Simulation summary

BaAlF6 (Fm-3m) | TPSS | cell volume per atom 21.4 Å3/atom
Mn3Co (Pm-3m) | mBEEF (remark: doubtful) | cell volume per atom 10.0 Å3/atom
Pr0.25Y0.75VO3 (Pnma), randomly substituted solid solution | r²SCAN+U | cell volume per atom 11.5 Å3/atom
PbGeO3 (Pm-3m) | r2SCAN meta-GGA | cell volume per atom 11.3 Å3/atom; vs measured: PbGeO3 (R-3): volume 17.08 Å³/atom (293 K, diffraction)
BaAgBiSe3 (P2_1/m) | HISS | cell volume per atom 29.1 Å3/atom
hexagonal Ce2O3 | revPBE+D3 | cell volume per atom 15.1 Å3/atom; vs measured: Ce2O3 (P321): volume 15.80 Å³/atom (diffraction)
VRhPt2 (P4/mmm) | r2SCAN meta-GGA | cell volume per atom 14.3 Å3/atom
K3BaBi4MnFe7O20 (Pmm2) | r2SCAN meta-GGA | cell volume per atom 13.1 Å3/atom
Sr3Al2NpO9 (P-3m1) | r2SCAN meta-GGA | cell volume per atom 12.2 Å3/atom
Ti5Sn2As2 (Cmce) | r2SCAN meta-GGA | cell volume per atom 18.2 Å3/atom
Sr2Au (Fm-3m) | PET-OMat-S (machine-learned potential) | cell volume per atom 38.2 Å3/atom
LiGa4I5 (I4) | r²SCAN+rVV10 | cell volume per atom 33.0 Å3/atom